{"compound": "LaCuO3", "space_group": "Pm-3m", "system": "double counting: following, kelvin: 600", "method": "PBEsol+DMFT at 600 K, paramagnetic", "DMFT gap in the paramagnetic phase [eV]": 0.0, "DMFT mass renormalization": 1.3, "DMFT Sommerfeld coefficient per mole of formula units [mJ/(mol K²)]": 3.3, "DMFT long-time local moment along one axis in the paramagnetic state, maximum over sites [μB]": 0.1, "largest DMFT instantaneous local moment m_inst along the spin quantisation axis [μB]": 0.94}
{"compound": "NiPtAl", "space_group": "I4mm, no. 107", "method": "DFT-PBEsol", "formation energy [eV atom⁻¹]": -0.64}
{"compound": "TiTaN2", "space_group": "R-3m, no. 166", "method": "DFT-PBE", "volume per atom [Å^3/atom]": 10.2}
{"compound": "(010)-oriented FeAsCl surface", "space_group": "Pmn2_1, no. 31", "system": "5.7 Å thin film", "method": "DFT-PBE", "remark": "doubtful: so small a gap may close between the k-points", "theoretical electronic band gap [eV]": 0.02}
{"compound": "chalcopyrite AgGaSe2", "space_group": "I-42d", "method": "PET-OMAD-S (machine-learned potential)", "remark": "without LO-TO splitting", "top zone-centre optical mode [1/cm]": 234, "experiment": "highest zone-centre phonon 252.1 cm⁻¹ (polarised infrared spectroscopy)"}
{"compound": "B2 IrAl", "space_group": "Pm-3m, no. 221", "method": "DFT (r2SCAN)", "mass density [g/cm³]": 13.58, "atomization energy per atom [eV atom⁻¹]": 6.40, "DOS(EF) [per eV per atom]": 0.184, "experiment": "density 13.709 g/cm³ (X-ray)"}
{"compound": "ZrBrCl", "space_group": "Pnma", "system": "no spin", "method": "r²SCAN+rVV10", "theoretical smallest direct gap [eV]": 0.51}
{"compound": "MnFeP4", "space_group": "P2_12_12, no. 18", "method": "DFT-PBE", "highest magnetic moment on any atom [μB]": 0.91, "μ0M [T]": 0.15, "modulus of the electron spin polarization P(EF) [%]": 100, "energy change from FM to the most stable non-FM ordering [meV per magnetic atom]": 15.7}
{"compound": "Na2HfF6", "space_group": "P4_2/mnm, no. 136", "method": "DFT (r2SCAN)", "total magnetic moment per atom [μ_B/atom]": 0.00}
{"compound": "ArCsZnCl3", "space_group": "Cc, no. 9", "method": "mBJ", "theoretical difference between the lowest direct gap and the fundamental band gap in mBJ [eV]": 0.00}
{"compound": "pyrite FeS2", "system": "under 20 GPa pressure", "method": "DFT-PBEsol", "shear modulus (VRH average) [GPa]": 187.0, "VRH-averaged elastic modulus E [GPa]": 456.8, "elastic constant C11 [GPa]": 616.9, "elastic constant C12 [GPa]": 101.2, "elastic constant C44 [GPa]": 150.5, "experiment": "FeS2 (Pa-3) at ambient pressure: C12 31 GPa (single crystal, ultrasonic); FeS2 (pyrite, Pa-3) at ambient pressure: shear modulus 132.5 GPa, Young's modulus 299.9 GPa, C11 381.8 GPa (single crystal, 298 K), C44 105.2 GPa (single crystal, 298 K)"}
{"compound": "Li5OCl3", "space_group": "P6_3/mcm, no. 193", "method": "DFT (r2SCAN)", "mass density [g/cm³]": 2.05, "E_hull (compound itself excluded from the hull) [meV/atom]": 156, "atomization energy per atom [eV atom⁻¹]": 3.51}
{"compound": "Li2CuClBr2", "space_group": "P3m1", "method": "hybrid DFT (HSE06)", "theoretical Eg^dir [eV]": 4.050}
{"compound": "Ti7AlH2", "space_group": "Fm-3m, no. 225", "method": "DFT (r2SCAN)", "formation energy [eV atom⁻¹]": -0.23}
{"compound": "GaInN2", "space_group": "P-4m2, no. 115", "method": "DFT-PBEsol", "θD from elastic constants [K]": 466.0}
{"compound": "TiSiC2", "space_group": "P-4m2, no. 115", "method": "hybrid DFT (HSE06)", "theoretical Eg^dir [eV]": 1.636}
{"compound": "Mn2OCl2", "space_group": "Fdd2, no. 43", "method": "r²SCAN+U", "mass density [g/cm³]": 3.40}
{"compound": "Ag5SbSe4", "space_group": "Cmc21", "method": "r²SCAN+rVV10", "mass density [g/cm³]": 7.11, "E_hull (compound itself excluded from the hull) [meV/atom]": 10, "atomization energy per atom [eV atom⁻¹]": 3.10}
{"compound": "NiOsAl2", "space_group": "P4/mmm", "method": "DFT-PBEsol", "mass density [g/cm³]": 9.924, "average nearest-neighbor distance [Å]": 2.545, "mean interatomic distance between osmium and its 8 nearest neighbouring atoms [Å]": 2.545, "mean interatomic distance between nickel and its 8 nearest neighbouring atoms [Å]": 2.545}
{"compound": "NaZnSb", "space_group": "P4/nmm, no. 129", "method": "hybrid DFT (HSE06)", "theoretical electronic band gap [eV]": 0.07}
{"compound": "LuZnSi", "space_group": "P-6m2", "method": "DFT (r2SCAN)", "mass density [g/cm³]": 8.07, "atomization energy per atom [eV atom⁻¹]": 4.11, "DOS(EF) [per eV per atom]": 0.33}
{"compound": "Al3CrO6", "space_group": "R3, no. 146", "method": "r²SCAN+U", "shear modulus [GPa]": 152, "tensile modulus [GPa]": 379}
{"compound": "Sr2ReTcO6", "space_group": "Fm-3m, no. 225", "method": "DFT (r2SCAN)", "mass density [g/cm³]": 7.38, "E_hull (compound itself excluded from the hull) [meV/atom]": 35, "atomization energy per atom [eV atom⁻¹]": 5.81}
{"compound": "MoAs2Te2", "space_group": "P3m1, no. 156", "method": "DFT (r2SCAN)", "electronic contribution to the dielectric constant from r2SCAN": 12.23}
{"compound": "Ca2NCl", "space_group": "R-3m, no. 166", "system": "at the lattice parameters of Sr2NCl", "method": "hybrid DFT (HSE06)", "theoretical Eg^dir [eV]": 3.170}
{"compound": "FeCr2Se4", "space_group": "Fd-3m, no. 227", "method": "DFT (r2SCAN)", "μ0M [T]": 0.16, "modulus of the electron spin polarization P(EF) [%]": 100, "energy change from FM to the most stable non-FM ordering [meV per magnetic atom]": -22}
{"compound": "B3N2As", "space_group": "I-4m2, no. 119", "method": "GW (G0W0 from PBE)", "theoretical Eg^dir [eV]": 1.886}
{"compound": "Li4AgF5", "space_group": "C2/m, no. 12", "method": "r²SCAN, Reuss's bound at 300 K", "r2SCAN Reuss-averaged bulk modulus at 300 K [GPa]": 39.6}
{"compound": "TiRuAl2", "space_group": "F-43m, no. 216", "method": "DFT-PBE", "theoretical Eg^dir [eV]": 0.473}
{"compound": "LiBe2AlS4", "space_group": "I-4", "method": "DFT (r2SCAN)", "formation energy [eV atom⁻¹]": -1.30}
{"compound": "Ni5B2", "space_group": "C2/c, no. 15", "method": "DFT (r2SCAN)", "volume per atom [Å^3/atom]": 9.1}
{"compound": "Tl3ClBr2", "space_group": "P-6m2, no. 187", "system": "+2.4% biaxial strain in (0001), no Poisson relaxation", "method": "DFT-PBE", "average nearest-neighbor distance [Å]": 3.380, "shortest center-to-vertex distance in the Cl coordination polyhedron [Å]": 3.333, "maximum first-shell Cl–neighbour separation r_max [Å]": 3.333}